Simulation summary

SiTe2 (I-42d, No. 122)
functional: GW (G0W0 from r2SCAN)
calculated direct gap E_g^dir: 2.45 eV
quasiparticle renormalization factor Z at the VBM: 0.77
quasiparticle residue at the bottom of the conduction band: 0.78
calculated electronic band gap E_g with SOC included: 1.75 eV
calculated E_g^dir (with SOC): 2.28 eV

YPdGe (Imm2)
functional: DFT (r2SCAN)
mass density: 7.63 g/cm^3
ΔE vs. competing phases: -51 meV/atom
cohesive energy: 5.08 eV/atom
electronic density of states at the Fermi level N(E_F): 0.36 per eV per atom

BaCa2In6O12 (P-6, No. 174), conduction-band electrons
functional: r2SCAN + SOC
thermopower at 300 K for a doping level of 1e+18 cm⁻³: -329 uV/K
thermopower at 300 K for a doping level of 1e+19 cm⁻³: -148 uV/K
thermopower at 300 K for a doping level of 1e+20 cm⁻³: -40 uV/K

Ga4BiAs3 (Amm2), at 300 K
functional: r2SCAN+rVV10
frequency at 50% cumulative lattice thermal conductivity: 49 cm^-1
frequency at 90% cumulative lattice thermal conductivity: 107 cm^-1

Ca12MgZn5 (Immm, No. 71)
functional: DFT (r2SCAN)
DOS(E_F): 0.98 per eV per atom

Ba10O3Sb4 (I4/mmm, No. 139)
functional: r2SCAN+rVV10
D(E_F) with spin-orbit interaction: 0.42 per eV per atom

ordered Mg0.5Cd0.5O (R-3m, No. 166), T = 600 K
functional: DFT (r2SCAN)
a-axis lattice thermal conductivity of a single 100 nm grain: 3.8 W/m·K
grain-interior phonon thermal conductivity parallel to b at 100 nm grain size: 3.8 W/m·K
single-grain lattice thermal conductivity κ_l (c axis, 100 nm grain): 2.8 W/m·K

FeGaTi2 (F-43m, No. 216), constrained to the Mn2FeGa lattice
functional: DFT (PBEsol)
mean nearest-neighbor separation: 2.456 Å
average nearest-neighbor distance at the 8-coordinate Ti site: 2.456 Å

Ti5Ta2Si2N10 (P-3m1), (0001) surface
functional: DFT (PBEsol)
workfunction: 5.4 eV

Fe3GaNi4 (P4/mmm, No. 123)
functional: DFT (r2SCAN)
frequency of the lowest Γ-point optical mode (negative values denote imaginary frequencies): 141.0 cm^-1

B6NP5 (Pmm2, No. 25), (001) plane strained biaxially by +1.5%
functional: hybrid DFT (HSE06)
volume: 11 Å³ per atom

tetragonal CuO2Sr, +6.75% [110]/[001] shear strain
functional: PET-OMAD-S (machine-learned potential)
frequency of the lowest Γ-point optical mode (negative values denote imaginary frequencies): 130.8 cm^-1

Al3B4NdO12 (C2/c, No. 15)
functional: DFT (r2SCAN)
volume: 9 Å³ per atom

HfO5Te (C2/c, No. 15), wavelength: 248, thickness: 2000, diameter: 80, bias: 5, gap: HSE06, bands: semilocal, shift: -0.54
functional: AMSET (on r2SCAN's bands)
remark: with an input set by hand
μ_n (photodiode): 50.3 cm2/V·s
photodiode hole mobility μ_h: 8.2 cm2/V·s

Mg2AuZn (P4/mmm)
functional: DFT (r2SCAN)
Zn NQCC (absolute value): 0.432 MHz
highest ν_NQR(Zn): 0.129 MHz

GeLi2MnO4 (Pmn21, No. 31)
functional: r2SCAN+U
resultant moment per magnetic site with spin orientations relaxed: 0.00 Bohr magnetons

Cl6IrLiTl (P312, No. 149)
functional: MACE-MPA-0 (machine-learned potential)
remark: doubtful: it relaxed to a cell whose proportions differ from the given one's by over 8%
C44: 5.91 GPa
ν_H: 0.296
polycrystalline P-wave velocity: 2.224 km s⁻¹
polycrystalline transverse sound velocity: 1.196 km s⁻¹
Debye temperature derived from elastic moduli: 129.1 K

C14H16O3 (P21/m, No. 11)
functional: r2SCAN+rVV10
ΔE_f: -0.2 eV/atom

Ba3CrO6 (Cmc21)
functional: r2SCAN + SOC
remark: The undoped crystal's own electrons and holes change the coefficient by 10 μV/K or more up to 10¹⁸ per cm³ at 600 K and up to 10¹⁹ at 900 K, and the second set's often at heavier doping and lower temperature too. Those values hang on the gap, and on giving electrons and holes the same relaxation time. r2SCAN usually makes a gap too narrow. HSE06 gives these bands a gap of 1.86 eV
intrinsic carrier concentration at 600 K: 2.4e+17 cm⁻³
intrinsic carrier concentration at 900 K: 7.4e+18 cm⁻³

O5PTeTl (P-1, No. 2), T = 300 K
functional: DFT (r2SCAN)
median phonon mean free path for heat conduction: 2.8 nm
median phonon group velocity (heat-carrying modes): 1.8 km s⁻¹
τ_median of heat-conducting phonons: 1.8 ps

non-crystalline lanthanum silicon aluminum oxynitride (La0.51Si0.36Al0.13O1.222N0.305)
functional: a learned potential
ρ: 4.857 g/cm^3
atomic number density ρ_0: 68.254 atoms/nm³
average cation coordination number: 5.625

Nb2W (I4/mmm, No. 139)
functional: MACE-MPA-0 (machine-learned potential)
ΔE_f: 0.0 eV/atom

O4SnZn2 (Cmmm, No. 65), tin antisite on the zinc site (SnZn), under the most favorable growth conditions for the defect
functional: r2SCAN with HSE06 band edges
remark: further charges may be stable
energy of formation for net charge +2 with the electron chemical potential at the VBM: -3.53 eV
energy of formation for net charge +1 with the electron chemical potential at the VBM: -1.09 eV
energy of formation for net charge 0 with the electron chemical potential at the VBM: 1.38 eV

Nb3B4 (001) (Immm) grown on Ta5B6 (010) (Cmmm)
functional: r2SCAN+rVV10
shortest interfacial contact distance: 2.36 Å

CrCuPt6 (P4/mmm, No. 123), P4/mmm-ordered, unlike-pair fraction 67%
functional: PBEsol+DMFT
maximum long-time d-shell magnetic moment in the paramagnetic phase: 3.193 Bohr magnetons
largest instantaneous d-shell magnetic moment: 3.518 Bohr magnetons

Na2Fe3(PO4)3 (C2/c)
functional: r2SCAN+U
elastic constant C11: 187 GPa
elastic constant C12: 62.8 GPa
elastic constant C13: 86.0 GPa
elastic constant C22: 197 GPa
elastic constant C23: 82.5 GPa
elastic constant C33: 218 GPa

ZnInAsTe (R3m), Sn on In's site
functional: DD-RSH-CAM
ε(0/+1) − E_v: 1.21 eV
E_c − ε(0/+1): 0.00 eV

AgTcO4 (112) (I41/a) grown on InNbO4 (010) (P2/c)
functional: r2SCAN+rVV10
work of separation: 0.68 J m-2
shortest interfacial contact distance: 2.20 Å
interface dipole barrier: 0.27 eV

CTiV2 (Cmcm, No. 63)
functional: DFT (r2SCAN)
spectral reflectance R(λ) at 450 nm: 52 %
spectral reflectance R(λ) at 550 nm: 50 %
spectral reflectance R(λ) at 633 nm: 51 %
spectral reflectance R(λ) at 650 nm: 51 %

InP (P4/nmm, No. 129)
functional: r2SCAN+rVV10
remark: doubtful
near-Fermi-level density of states (DOS, window half-width ≈ 0.2 eV): 0.357 states/eV per atom
average v_F: 3.323 10⁵ m/s

L12 FePt3 (Pm-3m, No. 221)
functional: MEAM (force field)
remark: not the ground state
volume: 14 Å³ per atom
observed: volume = 14.42 Å³/atom (diffraction)

ordered CdTe0.5Se0.5 (P3m1, No. 156), valence-band holes
functional: HSE06 + SOC
thermopower at 600 K for a doping level of 1e+18 cm⁻³: 505 uV/K
thermopower at 600 K for a doping level of 1e+19 cm⁻³: 311 uV/K
thermopower at 600 K for a doping level of 1e+20 cm⁻³: 144 uV/K
thermopower at 600 K for a doping level of 1e+21 cm⁻³: 50 uV/K